PBEsol run on LaPdAuZn (R3m), on the lattice of LaPdCuZn finished: lowest zone-center optical phonon frequency (negative if imaginary) = 88.11 cm^-1
PBEsol run on tetragonal ZnNiPtZr (I-4m2, no. 119) finished: lowest zone-center optical phonon frequency (negative if imaginary) = 97.77 cm^-1
BLYP run on B4 MgSe, (10-10) in-plane biaxial strain of -1.5% finished: lowest zone-center optical phonon frequency (negative if imaginary) = 63.55 cm^-1
PBEsol run on cubic PtMoZr2 (Fm-3m, no. 225) finished: lowest zone-center optical phonon frequency (negative if imaginary) = 146.6 cm^-1, λ_e-ph = 0.174, electronic mean free path at room temperature = 15.29 nm
PET-OMAD-S (machine-learned potential) run on cubic Ag3Pt (Pm-3m, no. 221), (111) in-plane biaxial strain of -1% finished: lowest zone-center optical phonon frequency (negative if imaginary) = 116.8 cm^-1
HSE12s run on rhombohedral ScSrS2 (R-3m, no. 166) finished: lowest zone-center optical phonon frequency (negative if imaginary) = 147.4 cm^-1
r2SCAN run on rhombohedral HfHgF6 (R-3, no. 148) (remark: doubtful: it relaxed to a cell whose proportions differ from the given one's by over 8%) finished: lowest zone-center optical phonon frequency (negative if imaginary) = 77.68 cm^-1, mean high-frequency relative permittivity = 2.401, long-wavelength index of refraction (isotropic average) = 1.550, birefringence (n_e − n_o) = 0.041
PBEsol run on 2H-Au, +0.5% strain applied along the [11-20] axis finished: lowest zone-center optical phonon frequency (negative if imaginary) = 38.59 cm^-1
AM05 run on cubic Co2LiSi (Fm-3m, no. 225), in the unit cell of MnCo2Si finished: lowest zone-center optical phonon frequency (negative if imaginary) = 220.0 cm^-1
PBEsol run on monoclinic SbTe2 (C2/m, no. 12), in the unit cell of AsTe2 finished: lowest zone-center optical phonon frequency (negative if imaginary) = 22.21 cm^-1
MACE-MPA-0 (machine-learned potential) run on tetragonal AlNiRuTa (P4mm, no. 99) (remark: doubtful: it relaxed to a cell whose proportions differ from the given one's by over 8%) finished: lowest zone-center optical phonon frequency (negative if imaginary) = 116.7 cm^-1
PBEsol run on rhombohedral ordered Ga0.5Al0.5P (R3m, no. 160), (0001) in-plane biaxial strain of +1.5%, no out-of-plane cell relaxation finished: lowest zone-center optical phonon frequency (negative if imaginary) = 92.09 cm^-1
HSE06 run on Ni6SiAs (P4/mmm) finished: lowest zone-center optical phonon frequency (negative if imaginary) = 118.2 cm^-1
r2SCAN run on orthorhombic PbGe2 (Imm2, no. 44) finished: lowest zone-center optical phonon frequency (negative if imaginary) = 36.74 cm^-1
PBEsol run on cubic RuMoTi2 (Fm-3m, no. 225) finished: lowest zone-center optical phonon frequency (negative if imaginary) = 183.3 cm^-1, λ_e-ph = 0.455, electronic mean free path at room temperature = 6.892 nm
PET-MAD-S 1.6 (machine-learned potential) run on NbAl5 (P6322) finished: lowest zone-center optical phonon frequency (negative if imaginary) = 123.9 cm^-1
HISS run on ZrSi2 (Cmcm) finished: lowest zone-center optical phonon frequency (negative if imaginary) = 161.8 cm^-1
r2SCAN run on Ru, -1% strain applied along the [1-100] axis (remark: doubtful: the k-mesh, or the interpolation on it, may be too coarse) finished: lowest zone-center optical phonon frequency (negative if imaginary) = 195.8 cm^-1
PBEsol run on orthorhombic Cd4BeSSe4 (Imm2, no. 44) finished: lowest zone-center optical phonon frequency (negative if imaginary) = 31.99 cm^-1
MACE-MPA-0 (machine-learned potential) run on rhombohedral Ga2B2N3Sb (R3m, no. 160) finished: lowest zone-center optical phonon frequency (negative if imaginary) = -135.7 cm^-1
PBEsol run on trigonal ordered Rb0.5K1.5NaAs (P3m1, no. 156), -1% strain applied along the [11-20] axis finished: lowest zone-center optical phonon frequency (negative if imaginary) = 49.54 cm^-1
PET-OMat-S (machine-learned potential) run on rhombohedral Ga4HgSb4Te (R3m, no. 160), +2% uniaxial deformation along [11-20], cell otherwise fixed finished: lowest zone-center optical phonon frequency (negative if imaginary) = 21.17 cm^-1
PBEsol run on spinel V2MgO4, +0.8% strain applied along the [001] axis (remark: not the ground state) finished: lowest zone-center optical phonon frequency (negative if imaginary) = -70.32 cm^-1
HSE06 run on hexagonal TlY2RbS4 (P-6m2, no. 187) finished: lowest zone-center optical phonon frequency (negative if imaginary) = 37.96 cm^-1
PBEsol run on orthorhombic Ir5W3 (Amm2, no. 38), in the unit cell of V3Ir5 finished: lowest zone-center optical phonon frequency (negative if imaginary) = 121.4 cm^-1
PBEsol run on scheelite SrWO4 (I41/a) finished: lowest zone-center optical phonon frequency (negative if imaginary) = 68.78 cm^-1, mean κ_lat (T = 300 K) = 2.498 W m⁻¹ K⁻¹, lattice contribution to the thermal conductivity normal to the c axis at room temperature = 2.574 W m⁻¹ K⁻¹, c-axis lattice thermal conductivity at room temperature = 2.345 W m⁻¹ K⁻¹, average lattice thermal conductivity of the isotopically pure crystal at room temperature = 2.507 W m⁻¹ K⁻¹; vs measured: thermal conductivity = 3 W/(m K) (single crystal, 298 K), thermal conductivity = 3.133 W/(m K) (in the basal plane, 303.15 K, laser flash diffusivity with DSC specific heat), thermal conductivity = 2.95 W/(m K) (along c, at 303 K, by the laser flash method, on a single crystal)
PBEsol run on trigonal RhCdTlBr6 (P312, no. 149), in the unit cell of TlCdRhCl6 finished: lowest zone-center optical phonon frequency (negative if imaginary) = -41.46 cm^-1
rVV10 run on MgAcGeBr (R-3m) finished: lowest zone-center optical phonon frequency (negative if imaginary) = 34.85 cm^-1
MACE-MPA-0 (machine-learned potential) run on rhombohedral Mg2Pb5S5Se2 (R3m, no. 160) finished: lowest zone-center optical phonon frequency (negative if imaginary) = 23.71 cm^-1
HISS run on tetragonal ZnNb2Sc (P4/mmm, no. 123) finished: lowest zone-center optical phonon frequency (negative if imaginary) = 133.8 cm^-1
MACE-MPA-0 (machine-learned potential) run on monoclinic W8NbTa2 (C2/m, no. 12) finished: lowest zone-center optical phonon frequency (negative if imaginary) = 102.5 cm^-1
SevenNet-l3i5 (machine-learned potential) run on orthorhombic CuIrRuNb (Pmmm, no. 47) (remark: doubtful: it relaxed to a cell whose proportions differ from the given one's by over 8%) finished: lowest zone-center optical phonon frequency (negative if imaginary) = 87.28 cm^-1